Calculated properties

double perovskite Ca₃WO₆ by DFT-HSE06 → calculated widest gap near the Fermi level 4.241 eV, calculated gap between filled and empty levels 4.241 eV; vs lab value: band gap 3.6 eV (powder, diffuse reflectance)
AgPbOBr (P4/nmm) by r2SCAN+rVV10 → mean electron effective mass 0.29 m_e
LaSI (Cmcm) by DFT-PBE → density 3.54 g/cm³, cohesive energy 4.79 eV/atom; vs lab value: LaSI (orthorhombic, Pbca): density 5.18 g/cm³ (X-ray density)
Sn2P2S6 (Pc) by r2SCAN+rVV10 → formation energy -0.43 eV/atom
Ga2AlAs3 (I-4m2) by DFT-PBEsol → bulk modulus 70 GPa
CdPb2S2Se (I4/mmm) by DFT-r2SCAN → volume 25.6 Å³/atom
MgGeTe₂ (R3̄m) by r2SCAN+rVV10 → static dielectric constant 185.7
AlYO₃ (P3m1) by SCAN → volume 12.0 Å³/atom; vs lab value: AlYO3 (P63/mmc): volume 12.34 Å³/atom (diffraction)